Computed values

formula & symmetry & case & functional & result & expt. \\
\hline
BeNa$_{12}$Te$_{3}$F$_{8}$ & #217 & - & r²SCAN, quasi-harmonic to first order, at constant pressure, with the electrons' part, if any & heat capacity at constant pressure at 300 K (r2SCAN) 562 J/(mol K) & - \\
half-Heusler AgMgSb & - & - & PET-OMAD-S (machine-learned potential) & linear CTE α$_{avg}$ (300 K) 19.76 ppm/K; Grüneisen coefficient at a temperature of 300 K 2.073; C$_{p}$ at 300 K 74.76 J/(mol K); absolute entropy at 298.15 K 121.59 J/(mol K) & linear thermal expansion coefficient 21 10⁻⁶/K (300 to 693 K, high-temperature powder X-ray diffraction) \\
SnBa$_{2}$Cl$_{6}$ & #157 & - & PET-MAD, harmonic (on a structure that the potential relaxed and DFT didn't) & upper edge divided by lower edge of the lowest-frequency gap in the phonon spectrum computed with a machine-learning force field (1 without a gap) 1.06; vibrational zero-point energy calculated with a machine learning force field 22.3 meV atom⁻¹; S$_{vib}$ (298 K, MLIP) 378.0 J/(mol K); harmonic heat capacity at 298 K by a learned potential 216.9 J/(mol K) & - \\
Ga$_{3}$NP$_{2}$ & #156 & - & PBEsol & minimum optical phonon frequency ω$_{min}$ at the Γ point (imaginary modes negative) 69.97 cm-1; linear CTE α$_{avg}$ (300 K) 6.762 ppm/K; in-plane (⊥ c) coefficient of linear thermal expansion at 300 K 9.181 ppm/K; linear thermal expansion coefficient parallel to the c axis at 300 K 1.922 ppm/K; Grüneisen coefficient at a temperature of 300 K 0.974; C$_{p}$ at 300 K 127.56 J/(mol K) & - \\
alpha-ThSi2-type LaSi2 & I41/amd & - & PBEsol with the coupling to phonons & Sommerfeld coefficient 5.97 mJ/(mol K²) & Sommerfeld coefficient 6 mJ/(mol K²) (ThSi2 type, polycrystal) \\
TcLaPO & #129 & - & PBEsol, quasi-harmonic to first order, at constant pressure & C$_{p}$ at 300 K (PBEsol) 89.2 J/(mol K) & - \\
Zn$_{2}$BeS$_{3}$ & #156 & - & PET-OMAD-S (machine-learned potential) & absolute entropy at 298.15 K 149.52 J/(mol K) & - \\
CdTe & #36 & - & PBEsol & linear CTE α$_{avg}$ (300 K) 4.042 ppm/K; Grüneisen coefficient at a temperature of 300 K 0.425; C$_{p}$ at 300 K 48.78 J/(mol K); absolute entropy at 298.15 K 95.78 J/(mol K) & CdTe (F-43m): linear thermal expansion coefficient 5 10⁻⁶/K (298 K, approximate value), Grüneisen parameter 0.52 (high-temperature value, thermal expansion), standard entropy 100 J/(mol K) (single crystal, 298 K); CdTe (cubic, F-43m): heat capacity 49.2 J/(mol K) (300 K) \\
NbHf$_{2}$B$_{4}$N & #194 & - & PBEsol, quasi-harmonic to first order, at constant pressure & C$_{p}$ at 300 K (PBEsol) 136.8 J/(mol K) & - \\
ordered MgTe$_{0.75}$Se$_{0.25}$ & #8 & - & PBEsol & linear CTE α$_{avg}$ (300 K) 3.214 ppm/K; Grüneisen coefficient at a temperature of 300 K 0.300; C$_{p}$ at 300 K 46.82 J/(mol K); absolute entropy at 298.15 K 75.80 J/(mol K) & - \\
hexagonal TaB$_{2}$ & - & - & PET-OMAD-S (machine-learned potential) & linear CTE α$_{avg}$ (300 K) 8.202 ppm/K; Grüneisen coefficient at a temperature of 300 K 2.134; C$_{p}$ at 300 K 51.03 J/(mol K); absolute entropy at 298.15 K 48.69 J/(mol K) & linear thermal expansion coefficient 8.2 10⁻⁶/K (300 to 1300 K), heat capacity 48.12 J/(mol K) (AlB2 type), standard entropy 44.4 J/(mol K) (298 K) \\
BaLi$_{2}$Na$_{2}$Te$_{3}$ & #99 & element: Ba & PBEsol, harmonic, at constant volume & PBEsol harmonic phonon heat capacity C$_{V}$ at 298 K 188.0 J/(mol K) & - \\
cubic BiK$_{3}$ & - & temperature: 300 & self-consistent phonons (a learned potential corrected by PBEsol, on DFT's structure as the potential relaxed it when warm) & vibrational Helmholtz free energy F$_{vib}$ at T = 300 K from SCPH calculations with a PBEsol-corrected interatomic potential -88.3 meV atom⁻¹; phonon entropy S$_{ph}$ (300 K, SCPH, PBEsol-corrected machine-learning force field) 212.8 J/(mol K); SCPH phonon stabilisation temperature with an interatomic potential corrected to PBEsol 90 K & BiK3 (P63/mmc): standard entropy 198 J/(mol K) (298 K) \\
CoK$_{2}$H$_{5}$ & #123 & - & r²SCAN, harmonic & ω$_{upper}$/ω$_{lower}$ of the lowest phonon gap (r2SCAN, 1 if none) 1.98; r2SCAN-calculated energy of zero-point motion 132.3 meV atom⁻¹; r2SCAN vibrational entropy at 298 K 125.6 J/(mol K) & - \\
half-Heusler SnAuMg & - & - & PBEsol & minimum optical phonon frequency ω$_{min}$ at the Γ point (imaginary modes negative) 132.9 cm-1; linear CTE α$_{avg}$ (300 K) 14.06 ppm/K; Grüneisen coefficient at a temperature of 300 K 1.806; C$_{p}$ at 300 K 74.07 J/(mol K); absolute entropy at 298.15 K 117.51 J/(mol K) & - \\
In$_{3}$CuP$_{2}$S$_{2}$ & #115 & - & r²SCAN, quasi-harmonic to first order, at constant pressure, with the electrons' part, if any & heat capacity at constant pressure at 300 K (r2SCAN) 183.2 J/(mol K) & - \\